Within r2SCAN+SOC, tetragonal BaSrSeF2 (space group No. 99) is found to have an energy separation of the spin-split valence bands of 0.00 meV, a spin splitting ΔCB of 0.00 meV and a spin-splitting strength α in the conduction band of 0.08 eV Å.
Zr3PdPt2Zn3In3 (space group Imm2) (at 10 GPa) was studied in PBEsol (remark: without LO-TO splitting), where its highest-frequency Γ mode without LO–TO splitting equals 232 1/cm.
rhombohedral ScInSe2 (space group No. 166) was studied in r2SCAN+rVV10, where its shear modulus equals 9 GPa and its E-modulus equals 24 GPa.
trigonal Ba7AgGa5Se15 (space group No. 159) was studied in r2SCAN+rVV10, where its heat of formation equals -1.58 eV atom⁻¹.
Within r2SCAN+rVV10, fcc Pd(100)/hexagonal LaSeF(10-10) is found to have a minimum interfacial distance of 2.28 Å and an interface dipole (ID) of 0.68 eV.
rhombohedral NiGaGe (space group No. 166) was studied in r2SCAN, where its Ga quadrupolar coupling magnitude equals 2.95 MHz, its highest-frequency Ga NQR line equals 1.47 MHz, its EFG tensor eigenvalue Vzz for Ge equals 2.40 ×10²¹ V/m², its ηQ(Ge) equals 0.00, its Ge quadrupolar coupling magnitude equals 11.4 MHz and its highest-frequency Ge NQR line equals 1.89 MHz.
tetragonal CuMnTeO6 (space group No. 102) (at 600 K) was studied in r2SCAN+U, where its lattice contribution to the thermal conductivity equals 4.8 W m⁻¹ K⁻¹, its isotopically pure lattice thermal conductivity equals 4.8 W m⁻¹ K⁻¹, its phonon thermal conductivity κph in grains of size 100 nm equals 4.0 W m⁻¹ K⁻¹, its thermal diffusivity α (lattice only) equals 1.3 mm²/s, its volumetric heat capacity at constant volume equals 3.68 MJ/(m³ K) and its anharmonic phonon line width in % of frequency (heat-capacity-weighted average) equals 3.1.
The point defect Ag(Y) in triclinic YAg2GaS4 (space group No. 1) (site 1a at 0.86 0.08 0.44, in the growth that favours it most) was studied in r2SCAN with HSE06 band edges, where its formation energy in the -2 charge state with the Fermi level at the valence band maximum equals 2.41 eV, its formation energy in the -3 charge state with the Fermi level at the valence band maximum equals 4.65 eV and its formation energy in the -4 charge state with the Fermi level at the valence band maximum equals 6.51 eV.
The point defect As(P) in monoclinic SrSnP2O8 (space group No. 12) (1 in 6) was studied in HSE06, where its length of lattice vector a equals 8.210 Å, its b lattice parameter equals 5.285 Å, its c-axis length equals 7.572 Å, its average bond length at the dopant site (4 nearest neighbors) equals 1.680 Å and its relative variation of the volume per atom equals 1.375 %.
The point defect V(W)⁰ in hexagonal WNbS4 (space group No. 187) (24-atom cell) was studied in r2SCAN+rVV10, where its electronic density of states near the Fermi level (within about 0.4 eV) equals 0.614 states/eV per atom.
Experimentally, CaCo2As2 (I4/mmm) has c = 10.273 Å (ThCr2Si2-type collapsed tetragonal, x-ray diffraction). tetragonal CaCo2As2 (space group No. 139) was studied in r2SCAN, where its mass density equals 6.303 g/cm³, its mean nearest-neighbour distance equals 2.477 Å, its length of lattice vector a equals 4.007 Å, its c-axis length equals 10.10 Å and its average distance from the As site to its 4 nearest neighbors equals 2.309 Å.
When Si (Fd-3m) is measured, the volume is 20.02 Å³/atom (diffraction). open-framework silicon (Si24) (space group No. 63) was studied in SevenNet-l3i5 (machine-learned potential), where its cell volume per atom equals 22.0 Å3/atom.
monoclinic MgTeO4 (space group No. 13) was studied in NEVPT2, where its Ni²⁺ ³A_2 → ³T_2 transition energy equals 0.916 eV, its ³T1(F) crystal-field transition energy of divalent nickel equals 1.62 eV and its Ni(II) ³T1(P) d–d band energy equals 3.25 eV.
L12 PtPd3 (-3% biaxial strain in the (001) plane) was studied in LDA, where its lowest q = 0 optical phonon frequency ν_opt (minus sign if imaginary) equals 135.6 1/cm.
orthorhombic MgTi5Pd6 (space group No. 71) was studied in r2SCAN, where its mass density equals 8.05 g/cm³.
The point defect Li(Cd) in tetragonal Cd3ZnTe4 (space group No. 121) (site 2a at 0 0 0) was studied in HSE06, where its acceptor ionization energy (-1/0) equals 0.06 eV and its acceptor level (-1/0) below Ec equals 1.65 eV.